{"formula": "orthorhombic FeCo4Pt5", "sg": "Pmmm", "xc": "r²SCAN", "field gradient Vzz (Fe) [×10²¹ V/m²]": -1.55}
{"formula": "tetragonal scheelite BiVO4", "sg": "I41/a", "xc": "r²SCAN", "field gradient Vzz (Bi) [×10²¹ V/m²]": 0.77, "field gradient's asymmetry (Bi)": 0.01, "quadrupole coupling size (Bi) [MHz]": 7.88, "highest NQR line (Bi) [MHz]": 1.31, "field gradient Vzz (V) [×10²¹ V/m²]": 4.23, "field gradient's asymmetry (V)": 0.00, "experimental value": "BiVO4 (C2/c): field gradient asymmetry = 0.38 (for V, by solid-state ⁵¹V NMR, on a polycrystal)"}